crystal & space group & case & experiment & method & cell volume per atom [Å³ per atom] \\
\hline
SrAgPb & P$\bar{6}$m2 & - & - & r2SCAN & 28.7 \\
KVO$_2$ & R$\bar{3}$m & - & - & r2SCAN & 12.2 \\
KAg$_2$SbS$_4$ & I222 & - & KAg2SbS4 (I-42m): volume = 25.01 Å³/atom (diffraction) & r²SCAN+rVV10 & 24.6 \\
α-Ta$_2$C & P$\bar{3}$m1 & pressurized to 9 GPa & Ta2C (P-3m1) at ambient pressure: volume = 13.77 Å³/atom (293 K, diffraction) & PET-OMAD-S (machine-learned potential) & 13.1 \\